DFT results

GeTe2 in C2/c, (001) surface, ending in Ge over Te by r2SCAN+rVV10 => work function 5.2 eV
tetragonal Ge4P16Si5Te4Zn10 in I-4, no. 82 by r2SCANh => V/N 21 Å³ per atom
orthorhombic Be7Rh5 in Immm, no. 71 by r²SCAN => L* (CIELAB colour) 77, CIELAB a* -1, CIELAB b* 0.00, C*ab 1
rock-salt hafnium carbide by r²SCAN => αV/3 at 1000 K 7.0 ×10⁻⁶ K⁻¹, αV/3 at 1300 K 7.1 ×10⁻⁶ K⁻¹
orthorhombic FeMnO4Si in Pnma, no. 62 by r2SCAN+U => Mn root mean square displacement (1D RMSD) at 0 K 0.046 Å, Fe root mean square displacement (1D RMSD) at 0 K 0.043 Å, Si root mean square displacement (1D RMSD) at 0 K 0.041 Å, O root mean square displacement (1D RMSD) at 0 K 0.056 Å
URu2Si2 in I4/mmm by LDA => V/N 16 Å³ per atom [expt.: volume = 16.40 Å³/atom (diffraction)]
1T-platinum disulfide in P-3m1, no. 164 by HSE06 with spin–orbit coupling => intrinsic σ/τ at 600 K 5.7e-05 ×10¹⁸ per Ω m s, intrinsic σ/τ at 900 K 0.0077 ×10¹⁸ per Ω m s
tetragonal Al3MgY4 in P4/mmm, no. 123 by r²SCAN => volume-normalised absorption cross-section of a small spherical particle in water over 400–700 nm 14 μm²/μm³, volume-normalised absorption cross-section of a small spherical particle in water over 700–1350 nm 2.8 μm²/μm³
Zr2Ru5B2P in P4/mbm by r²SCAN => magnitude of the B quadrupole coupling constant 0.078 MHz, max. NQR freq. (B) 0.039 MHz, principal component of the electric field gradient at the phosphorus site 3.57 ×10²¹ V/m², electric field gradient asymmetry η at the phosphorus nucleus 0.00
orthorhombic Ga3La2Zn5 in Ibam, no. 72 by r²SCAN => reflectivity at 450 nm 54 %, reflectivity at 550 nm 55 %, reflectivity at 633 nm 54 %, reflectivity at 650 nm 54 %
orthorhombic As4Ca3Pd4 in Immm, no. 71, neutral missing calcium atom, 4j site at (0.5, 0, 0.35), Ca-rich conditions by r²SCAN => formation energy 3.7 eV
rhombohedral Ba4NpS6 in R-3c, no. 167 by r2SCAN+rVV10 => V/N 30 Å³ per atom
KMgAlF6 in Imma by r²SCAN => electron effective mass m* 0.59 m₀
hexagonal CaIn2 in P63/mmc, no. 194, electron carriers by HSE06 with spin–orbit coupling => peak thermoelectric power factor per relaxation time at room temperature 5.1 ×10¹⁰ W/(m K² s), peak thermoelectric power factor per relaxation time at 600 K 18 ×10¹⁰ W/(m K² s), peak thermoelectric power factor per relaxation time at 900 K 36 ×10¹⁰ W/(m K² s)
cubic Al2RhRu in Fm-3m, no. 225 by r²SCAN => elastic stiffness constant C11 403 GPa, elastic stiffness constant C12 129 GPa, elastic stiffness constant C44 130 GPa
laurionite-type strontium hydroxide iodide, electron carriers by HSE06 with spin–orbit coupling => peak thermoelectric power factor per relaxation time at room temperature 2.3 ×10¹⁰ W/(m K² s), peak thermoelectric power factor per relaxation time at 600 K 6.3 ×10¹⁰ W/(m K² s), peak thermoelectric power factor per relaxation time at 900 K 16 ×10¹⁰ W/(m K² s)